Simulation summary

formula	symmetry	functional	result	experiment
cubic BaPtSi	P2_13	DFT-r2SCAN	density 8.04 g/cm³; cohesive energy 5.21 eV/atom; states at Fermi level 0.21 per eV per atom	-
tetragonal Ti2Rh	I4/mmm	DFT-r2SCAN	density 7.23 g/cm³; energy above competing phases -51 meV/atom; cohesive energy 5.59 eV/atom; states at Fermi level 0.40 per eV per atom	Ti2Rh (phase not stated): density = 6.76 g/cm³
trigonal Fe3Rh2Ga	P-3m1	DFT-PBE	density 9.33 g/cm³; energy above competing phases 37 meV/atom; cohesive energy 5.04 eV/atom; states at Fermi level 0.24 per eV per atom	-
monoclinic KBeSbF6	P2_1	DFT-r2SCAN	density 3.30 g/cm³; energy above competing phases 35 meV/atom; cohesive energy 4.35 eV/atom	-
monoclinic Na2OsSbO6	P2_1/c	DFT-r2SCAN	density 6.82 g/cm³; energy above competing phases 39 meV/atom; cohesive energy 4.56 eV/atom	-
Hg5H2ClF2	C2/m	r²SCAN+rVV10	density 7.91 g/cm³; cohesive energy 1.86 eV/atom; states at Fermi level 0.11 per eV per atom	-
tetragonal NaAlSiS4	I-4	DFT-PBEsol	density 2.22 g/cm³	-
cubic lanthanum trialuminide	Pm-3m	DFT-r2SCAN	density 4.17 g/cm³; energy above competing phases 188 meV/atom; cohesive energy 3.97 eV/atom; states at Fermi level 0.37 per eV per atom	LaAl3 (P63/mmc): density = 4.12 g/cm³ (X-ray density)
PtO2	Pa-3	DFT-r2SCAN	density 12.67 g/cm³; energy above competing phases 53 meV/atom; cohesive energy 4.36 eV/atom	PtO2 (phase not stated): density = 10200 kg/m³ (298 K)
rhombohedral InPb2Te	R-3m	DFT-PBE	density 8.17 g/cm³; energy above competing phases 172 meV/atom; cohesive energy 2.69 eV/atom; states at Fermi level 0.49 per eV per atom	-
SrSn2P2	P-3m1	DFT-PBEsol	density 4.914 g/cm³; mean distance to the nearest neighbour 2.752 Å; lattice constant a 4.900 Å; lattice constant c 6.289 Å; mean distance from the Sn site to its 4 nearest neighbours 2.802 Å	-
trigonal AlSiCN	P3m1	r²SCAN+rVV10	density 3.25 g/cm³; energy above competing phases 38 meV/atom; cohesive energy 6.23 eV/atom	-
rhombohedral Sc2CO	R-3m	r²SCAN+rVV10	density 4.12 g/cm³; cohesive energy 6.92 eV/atom	-
SrPb2S3	P-3m1	DFT-r2SCAN	density 6.11 g/cm³; energy above competing phases 17 meV/atom; cohesive energy 3.97 eV/atom	-
RbFe2Cl7	P21	DFT-PBE	density 2.00 g/cm³; energy above competing phases -13 meV/atom; cohesive energy 3.16 eV/atom	-
AgCuO2	C2/m	DFT-PBEsol	density 7.12 g/cm³; states at Fermi level 0.32 per eV per atom	-
trigonal Ag2PdCl6	P-31m	DFT-r2SCAN	density 4.49 g/cm³; cohesive energy 2.57 eV/atom	-
monoclinic CuGa2Ge2P5	C2	DFT-r2SCAN	density 4.27 g/cm³; cohesive energy 3.72 eV/atom	-
tetragonal Ta3Ni2C3	P4/nmm	DFT-r2SCAN	density 12.81 g/cm³; cohesive energy 7.52 eV/atom; states at Fermi level 0.37 per eV per atom	-
Rb4RaAs2	Pnma	r²SCAN+rVV10	density 4.16 g/cm³; energy above competing phases 4 meV/atom; cohesive energy 2.21 eV/atom	-
CsHS	I4/m	r²SCAN+rVV10	density 3.65 g/cm³; energy above competing phases -198 meV/atom; cohesive energy 3.04 eV/atom	-
KNbS2	P63/mmc	DFT-PBEsol	density 4.170 g/cm³; mean distance to the nearest neighbour 2.635 Å; lattice constant a 3.419 Å; lattice constant c 15.43 Å; mean distance from the K site to its 6 nearest neighbours 3.055 Å	a = 3.345, c = 16.22 Å (diffraction)
tetragonal CaPt2Ge2	P4/nmm	DFT-r2SCAN	density 10.20 g/cm³; cohesive energy 5.07 eV/atom; states at Fermi level 0.42 per eV per atom	-
orthorhombic distrontium cuprate	Immm	DFT-r2SCAN	density 5.49 g/cm³; energy above competing phases -38 meV/atom; cohesive energy 4.97 eV/atom	-
monoclinic CaPSe3	P2_1/c	DFT-PBE	density 3.98 g/cm³; energy above competing phases -49 meV/atom; cohesive energy 3.55 eV/atom	-
hexagonal ZrTaP2	P6_3/mmc	DFT-r2SCAN	density 8.02 g/cm³; energy above competing phases 120 meV/atom; cohesive energy 6.28 eV/atom; states at Fermi level 0.43 per eV per atom	-
Na2AlRhO4	C2/m	r²SCAN+rVV10	density 4.99 g/cm³; energy above competing phases 5 meV/atom; cohesive energy 5.01 eV/atom	-
monoclinic Zn3Ga2Te2O12	C2	DFT-r2SCAN	density 5.81 g/cm³; cohesive energy 4.06 eV/atom	-
GdPd2In	Fm-3m	DFT-r2SCAN	density 10.27 g/cm³; energy above competing phases 31 meV/atom; cohesive energy 4.46 eV/atom	-
Ba2Br4·H2O	Pmm2	DFT-r2SCAN	density 4.27 g/cm³; energy above competing phases 70 meV/atom; cohesive energy 3.87 eV/atom	-
tetragonal Li4TiS4	I-42m	r²SCAN+rVV10	density 1.87 g/cm³; energy above competing phases 58 meV/atom; cohesive energy 4.12 eV/atom	-
cubic HgFe2Se4	Fd-3m	r²SCAN+rVV10	density 6.53 g/cm³; cohesive energy 3.30 eV/atom; states at Fermi level 0.10 per eV per atom	-